Calculated properties

When Li2CaMgAl2N4 (P-1) is calculated with PBEsol ΔSCF, scaled to measurement, the estimated E_abs (Ce³⁺, lowest 4f→5d) is 1.94 eV.